Calculated properties

| formula | symmetry | system | method | remark | result | expt. |
|---|---|---|---|---|---|---|
| monoclinic PuS2Br2 | C2/m | - | r2SCAN+rVV10 | - | E_above_hull 22 meV atom⁻¹; cohesive energy of the solid 3.95 eV atom⁻¹; density 5.30 g/cm^3; spin-orbit-corrected formation energy per atom -1.388 eV atom⁻¹ | - |
| C13H13ClCuN2O3 | P-1 | - | HSE06 | - | calculated min. direct gap 3.23 eV | - |
| triclinic In2ZnTeSe3 | P1 | temperature: 600 K | r2SCAN+rVV10 | - | median mean free path of heat carriers 36 nm; median velocity of the phonons responsible for heat conduction 1.8 km s⁻¹; median relaxation time of heat-carrying phonons 17 ps | - |
| Sr7Ge6 | Pnma | - | r2SCAN | - | bulk modulus of elasticity 36.4 GPa | - |
| tetragonal Cs3GeCl7 | P4/mbm | - | r2SCAN+rVV10 | - | in-plane electron effective mass m*ab 4.8 mₑ; electron effective mass along c 1.4 mₑ | - |
| ZnNi4O5 | Immm | - | r2SCAN+U | - | formation energy -1.30 eV atom⁻¹ | - |
| Ba2Bi2O7 | Imma | Mn on Bi's site, site 4b at 0 0 0.5 | r2SCAN with HSE06 band edges | further charges may be stable | ZPL position for electron capture by a center of charge +2 0.87 eV; reorganisation energy λ for electron capture by a centre of charge +2 0.47 eV; average vibrational quantum for electron capture by a centre of charge +2 49 meV; lower bound to the Huang-Rhys S factor for electron capture at a centre in charge state +2 9.5; classical CC-diagram barrier to nonradiative electron trapping by a defect of charge +2 0.09 eV | - |
| orthorhombic IrCu2O6 | Pnnm | - | r2SCAN | - | bulk modulus K 116 GPa | - |
| tetragonal Ca2Sb | I4/mmm | tin-on-antimony substitution (Sn_Sb), defect formation energy minimized over growth conditions | r2SCAN+rVV10 with HSE06 band edges | further charges may be stable | defect formation energy E^f for a mid-gap Fermi level 0.54 eV | - |
| rhombohedral Ga2Zn15Y2(12-32) | R-3m | - | r2SCAN | - | surface energy σ 1.16 J/m2 | - |
| tetragonal AgTiZr4 | P4/mmm | - | HSEsol | - | calculated Eg 0.00 eV | - |
| monoclinic VAg2PO6 | C2/m | (010) plane strained biaxially by +2% | HSE06+BSE | - | binding energy of the first direct exciton 0.917 eV; optical gap (lowest bright exciton) 2.910 eV | - |
| hexagonal GaZn3YBaO7(11-20) | P63mc | top layer a half layer of Zn2O4, then BaYZnGaO3 | r2SCAN | - | outward shift δz of outer Zn atoms with respect to mid-slab -0.29 Å | - |
| orthorhombic Ga2ZnIr2RuGe2 | Pnn2 | - | PBEsol | - | shear modulus G 84 GPa; tensile modulus 219 GPa | - |
| La2ZnNiO6 | C2/m | - | r2SCAN+U | - | band center of the strongest IR absorption 586 1/cm; intensity of the strongest IR band 1176 km/mol; sum of IR intensities 8087 km/mol; largest ωLO among the polar modes 660 1/cm | - |
| hexagonal Mg2Ca | P63/mmc | - | r2SCAN | - | calculated Eg 0.00 eV | - |
| calcite-type InBO3 | - | [1-100] axis strained uniaxially by -1% | r2SCAN | - | conduction-band effective mass 0.44 mₑ | - |
| monoclinic Pu2NpCs2Se6 | C2/m | - | r2SCAN+rVV10 | - | Np magnetic moment 3.17 μB; Pu magnetic moment 4.79 μB | - |
| YCuGa | Pnma | - | r2SCAN | - | principal EFG component Vzz at the Ga site 6.87 ×10²¹ V/m²; η of the EFG at Ga 0.07; magnitude of the Ga quadrupole coupling constant 28.4 MHz; highest Ga NQR frequency 14.2 MHz | - |
| rhombohedral AmRbSe2 | R-3m | - | r2SCAN+rVV10 | - | ratio of bulk to shear moduli (K/G) 1.76; speed of sound (longitudinal) 3.19 km s⁻¹; transverse acoustic velocity 1.81 km s⁻¹; average speed of sound 2.01 km s⁻¹; Debye temperature TD 190 K; amorphous limit of the lattice thermal conductivity 0.38 W/m-K | - |
| cubic ZrHf3O8 | P-43m | - | PBEsol | - | static k value 33.3 | - |
| NbHgI4 | C2/m | - | r2SCAN+D3(BJ) | - | formation energy -0.61 eV atom⁻¹ | - |
| GdCuSn | P63mc | - | r2SCAN | - | formation energy -0.63 eV atom⁻¹ | - |
| rhombohedral ScYTeSe | R3m | - | r2SCAN | - | shortest Sc–Se bond length 2.75 Å; shortest Y–Se bond length 2.82 Å; shortest Sc–Te bond length 3.03 Å | - |
| rhombohedral SnPbTe2 | R-3m | - | r2SCAN, harmonic | - | lowest Γ-point optical phonon frequency (r2SCAN, negative if imaginary) -28 1/cm; highest q = 0 phonon frequency from the analytic part of the r2SCAN dynamical matrix 108 1/cm; lowest phonon frequency at cell-doubling wave vectors from r2SCAN (negative values denote imaginary modes) 23 1/cm; frequency of the most unstable phonon mode from r2SCAN (negative, or 0 if all modes are stable) -28 1/cm; highest r2SCAN phonon frequency 131 1/cm | Pb0.5Sn0.5Te (alloy, cubic rocksalt, Fm-3m): highest zone-centre phonon = 41.13 cm⁻¹ (300 K, inelastic neutron scattering) |
| monoclinic Pd2Mn | C2/m | - | r2SCAN | metallic, and in good metals electrons carry most of the heat | ratio of bulk to shear moduli (K/G) 2.56; speed of sound (longitudinal) 4.82 km s⁻¹; transverse acoustic velocity 2.44 km s⁻¹; average speed of sound 2.74 km s⁻¹; Debye temperature TD 331 K; amorphous limit of the lattice thermal conductivity 0.89 W/m-K | - |
| Sc2AuAs | Cmcm | - | r2SCAN | - | absorption cross section per unit volume of a small sphere in water from 400 to 700 nm 15 μm²/μm³; absorption cross section per unit volume of a small sphere in water from 700 to 1350 nm 7.0 μm²/μm³ | - |
| monoclinic Ag6PdY2 | C2/m | - | r2SCAN | - | resistivity–mean free path product along the worst axis 18.3 ×10⁻¹⁶ Ω m² | - |
| Fe0.75Nb1.25O5 | C2/c | disordered solid solution | r2SCAN | - | E_mix 48.0 meV atom⁻¹; regular-solution interaction parameter 0.717 eV per shared site; total spin moment per atom 0.00 μB per atom; density 5.18 g/cm^3; volume expansion relative to Vegard's rule 0.4 % | - |
| triclinic C48H20Cl4 | P-1 | 2 GPa | LC-ωPBE | - | calculated direct gap Eg,dir 6.631 eV | - |
| cubic GaCuCoTa | F-43m | - | r2SCAN | - | E_above_hull 143 meV atom⁻¹; cohesive energy of the solid 4.99 eV atom⁻¹; density 11.74 g/cm^3; spin-orbit-corrected formation energy per atom -0.136 eV atom⁻¹ | - |
| glassy TiO (atomic ratio Ti:O = 33.3:66.7) | - | hydrogen-on-oxygen substitution (H_O) | HSE06 | this method failed its lab check; a learned potential made the glass | std. dev. of the +1/0 charge transition level (above VBM, over sites) 0.22 eV | - |